Calculated properties

Formula, Symmetry, Case, Method, Volume [Å³/atom], measured
TiV₁₅O₂₄, P1, -, r2SCAN+U, 10.2, -
Cu2CdSiTe2S2, C2, -, r2SCAN+rVV10, 22.9, -
beta-lead dioxide, P4₂/mnm, +0.5% (110) biaxial strain, LDA, 13.4, unstrained PbO2 (P42/mnm): volume 13.87 Å³/atom (diffraction)
AuCd₃, P6₃cm, -, r2SCAN, 20.8, volume 20.38 Å³/atom (diffraction)
La₃Sc₂Se₇, C2/m, -, r2SCAN+rVV10, 26.2, -
BaMg₆Au₄, P-6m2, -, PBEsol, 21.2, -
Zr3Sc3Ru2Pd4, I4/mmm, -, r2SCAN, 17.8, -
LaAuTe₂, Pnnm, -, r2SCAN, 35.1, -
V₃(PO₄)₄, C2/c, -, r2SCAN+U+rVV10, 13.7, -
ZrNbV₄, F-43m, under uniaxial strain of -0.5% in the [111] direction, r2SCAN, 15.7, -
InBiO2, P63/mmc, -, r2SCAN, 16.8, -
ZrTa₅Pd₂Zn₄, I4/mmm, -, PET-MAD-S 1.6 (machine-learned potential), 16.4, -
C11H16O2, P21, -, r2SCAN+rVV10, 8.1, -
NaLiCuPS₄, I-4, -1.6% (001) biaxial strain, PBEsol, 19.1, -
MgHfO₃ (magnesium hafnate), Pnma, -, r2SCAN, 11.3, -
NaCl-type cesium fluoride, -, -, PBEsol, 26.4, volume 27.11 Å³/atom (diffraction)